First-principles data

indium(I) chloride (space group Cmcm, No. 63), +0.75% equibiaxial strain in (001) by r2SCAN (remark: without LO-TO splitting) → highest optical phonon frequency at Γ 133 cm⁻¹
InAuNiPd (space group Pmmm, No. 47), biaxially strained by -3% in the (001) plane, cell otherwise fixed by HSE06 (remark: without LO-TO splitting) → highest optical phonon frequency at Γ 229 cm⁻¹
barium zirconate (space group Imma, No. 74) by PBEsol (remark: without LO-TO splitting) → highest optical phonon frequency at Γ 790 cm⁻¹ [expt.: BaZrO3 (cubic perovskite, Pm-3m): highest zone-centre phonon = 520 cm⁻¹ (ceramic, IR spectroscopy)]
HfTaP3O12 (space group R3c, No. 161) by r2SCAN (remark: without LO-TO splitting) → highest optical phonon frequency at Γ 1297 cm⁻¹
HgCd4SeTe4 (space group I-4m2, No. 119) by PBEsol (remark: without LO-TO splitting) → highest optical phonon frequency at Γ 167 cm⁻¹
PdNiPt2O8 (space group P-1, No. 2) by rVV10 (remark: without LO-TO splitting) → highest optical phonon frequency at Γ 574 cm⁻¹
IrSb3S6 (space group P21/m, No. 11) by r²SCAN+rVV10 (remark: without LO-TO splitting) → highest optical phonon frequency at Γ 363 cm⁻¹
VMgF4 (space group Cmmm, No. 65) by r²SCAN+U (remark: without LO-TO splitting) → highest optical phonon frequency at Γ 515 cm⁻¹
CaSr2Te3 (space group P-3m1, No. 164) by r²SCAN+rVV10 (remark: without LO-TO splitting) → highest optical phonon frequency at Γ 203 cm⁻¹
Li2ThGeSe4 (space group P2/m) by PET-MAD-S 1.6 (machine-learned potential) (remark: without LO-TO splitting) → highest optical phonon frequency at Γ 265 cm⁻¹
RuMoNb (space group P4/nmm, No. 129) by SevenNet-l3i5 (machine-learned potential) (remark: without LO-TO splitting) → highest optical phonon frequency at Γ 217 cm⁻¹
Fe2CrSi (space group Fm-3m) by r2SCAN (remark: without LO-TO splitting) → highest optical phonon frequency at Γ 352 cm⁻¹
InSnSb2 (space group R-3m) by PET-OMat-S (machine-learned potential) (remark: without LO-TO splitting) → highest optical phonon frequency at Γ 108 cm⁻¹
DyTlS2 (space group R-3m, No. 166) by r²SCAN+rVV10 (remark: without LO-TO splitting) → highest optical phonon frequency at Γ 279 cm⁻¹
La4Si2O7Se3 (space group I41/amd, No. 141) by r2SCAN (remark: without LO-TO splitting) → highest optical phonon frequency at Γ 992 cm⁻¹
CuSc2Mg2 (space group I4/mmm, No. 139) by PET-OMat-S (machine-learned potential) (remark: without LO-TO splitting) → highest optical phonon frequency at Γ 255 cm⁻¹